[r2SCAN] actinium tantalum oxide (AcTaO4) (Cmc2_1): electronic permittivity by r2SCAN = 4.53
[r2SCAN] Cu2CdSiS2Se2 (Fmm2), at 1 GPa: lowest optical phonon at the zone centre (negative if imaginary) = 49.39 cm⁻¹
[r2SCAN+U] Pb2VOF6 (C2/c): field gradient Vzz (V) = 6.47 ×10²¹ V/m², field gradient's asymmetry (V) = 0.13, quadrupole coupling size (V) = 8.14 MHz, highest NQR line (V) = 1.74 MHz, field gradient Vzz (O) = 1.38 ×10²¹ V/m², field gradient's asymmetry (O) = 0.36
[r2SCAN+rVV10] thallium gold thorium telluride (TlAuThTe3) (Cmcm): theoretical band gap = 1.33 eV
[r2SCAN+rVV10] cubic Ta3Al2C(100)/rhombohedral RbNdS2(0001) junction: shortest distance across = 2.28 Å, interface dipole = 3.17 eV
[r2SCAN] Tm2Ge2O7 (P41212): volume = 12.6 Å³ per atom; vs lab value: volume = 12.78 Å³/atom (diffraction)
[r2SCAN] BaMg2Pb2 intermetallic (P4/nmm): magnetic moment = 0.00 μB per atom
[r2SCAN+rVV10 shifted to the HSE06 gap] Cs5AgPoO2 (P4/mmm): theoretical onset above band gap = 0.71 eV, onset of direct absorption at 10 per μm = 3.26 eV, direct absorption at 589 nm = 0.00 per μm, efficiency of an ideal solar cell 0.5 μm thick by direct absorption = 5.4 %
[r2SCAN] cobalt molybdenum nitride (Co2MoN3) (Imm2): magnetic moment = 0.00 μB per atom
[r2SCAN+rVV10] C28H32Cl2MnN8O2 (P-1): elastic constant (C44) = 7.8 GPa, elastic constant (C55) = 7.4 GPa, elastic constant (C66) = 5.3 GPa, elastic constant (C14) = -0.6 GPa, elastic constant (C15) = -0.8 GPa, elastic constant (C16) = -0.6 GPa
[GW (G0W0 from PBE)] Cs3Cl2Br (P-3m1): theoretical smallest direct gap = 7.189 eV
[r2SCAN+rVV10] C15 LaOs2 (Fd-3m): magnetic moment = 0.00 μB per atom
[rVV10] aluminum telluride (Al2Te5) (Cmc2_1), -1% biaxial strain in the (001) plane (remark: without LO-TO splitting): highest zone-center phonon = 361 cm⁻¹
[r2SCAN] calcium zirconium platinum phosphide (Ca2ZrPt7P3) (I-4m2): states at the Fermi level = 0.33 per eV per atom
[r2SCAN] GaSi3C3N (Pm): highest polar longitudinal frequency = 972 cm-1
[r2SCAN] MoRh4Pt3 intermetallic (I4/mmm): reflectance (450 nm) = 71 %, reflectance (550 nm) = 74 %, reflectance (633 nm) = 77 %, reflectance (650 nm) = 77 %
[r2SCAN] CuZnO2 (P3m1): reflectance at 589 nm = 9.332 %, refractive index at 589 nm = 0.979, extinction coefficient at 589 nm = 0.634, refractive index at 193 nm = 1.823, extinction coefficient at 193 nm = 0.498
[r2SCAN] BaGe(BO3)2 (R-3), at 300 K: median speed (heat carriers along the best direction) = 2.5 km/s, median lifetime (heat carriers along the best direction) = 11 ps
[r2SCAN with HSE06 band edges] BaZn2(PO4)2 (P21/c), Li on Zn's site, site 4e at 0.43 0.07 0.71, in the growth that favours it most (remark: further charges may be stable): formation energy with Fermi level in mid gap = 0.12 eV
[r2SCAN+rVV10] C8H18N3S3V (P2_1): elastic constant (C46) = 0.5 GPa
[r2SCAN] Ca3In2Si3O12 (Ia-3d): energy above hull = 0.0 meV/atom, cohesive energy = 5.90 eV/atom, density = 4.44 g/cm³
[HSE06] AcPSe (I4mm): theoretical band gap = 0.62 eV
[r2SCAN] CaP2S6 (C2/c), at 600 K: frequency below which heat is carried in 100 nm grains (50%) = 59 cm-1, frequency below which heat is carried in 100 nm grains (90%) = 461 cm-1
[r2SCAN] RuRh intermetallic (P-6m2): formation energy = 0.03 eV per atom
[r2SCAN+DMFT at 600 K with a fixed double counting] scandium titanium manganese carbide (Sc3Ti12MnC16) (Im-3m), double counting: fixed, bands: r2scan, kelvin: 600: magnetic ions' share of the states at the poorer edge of the gap by DMFT, taken as 0 if there is no gap or a wide band sets it = 0.00 %
[r2SCAN+rVV10] NbSe2IBr (P-1): band centre from the valence band top (filled shells, Br 4p) = -3.19 eV
[r2SCAN] CuAlCr4Se8 (F-43m), at 300 K: lattice thermal conductivity = 9.7 W/(m K), isotopically pure lattice thermal conductivity = 9.9 W/(m K), lattice thermal conductivity in 100 nm grains = 4.3 W/(m K), lattice thermal diffusivity = 5.2 mm²/s, isochoric heat capacity = 1.86 MJ/(m³ K), heat capacity weighted anharmonic linewidth percent of frequency = 0.80
[r2SCAN] Ba2AgSbO6 (I4/m), at 300 K: cubic forces at classical thermal displacements percent of harmonic = 18, four phonon percent of heat carrying phonons scattering = 25, tunnelling percent of conductivity = 17
[r2SCAN+rVV10] BaPtAs (I41md): field gradient Vzz (Ba) = -2.60 ×10²¹ V/m², field gradient's asymmetry (Ba) = 0.88, quadrupole coupling size (Ba) = 14.8 MHz, highest NQR line (Ba) = 8.31 MHz, field gradient Vzz (As) = -11.3 ×10²¹ V/m², field gradient's asymmetry (As) = 0.32
[r2SCAN] TaFe4Pt intermetallic (F-43m): magnetisation = 1.37 T, spin polarisation at Fermi level = 22 %
[r2SCAN+rVV10] Cmcm SrSn(010) on P63/mmc Hf(10-10): work of separation = 1.85 J/m², shortest distance across = 3.01 Å, contact potential = -1.87 eV
[r2SCAN] calcium lanthanum palladium phosphide (CaLaPd2P2) (P6_3/mmc): states at the Fermi level per eV per atom of its element (Ca 3d) = 0.11, states at the Fermi level per eV per atom of its element (La 5d) = 0.19, states at the Fermi level per eV per atom of its element (La 4f) = 0.041, states at the Fermi level per eV per atom of its element (Pd 4d) = 0.20, states at the Fermi level per eV per atom of its element (P 3p) = 0.27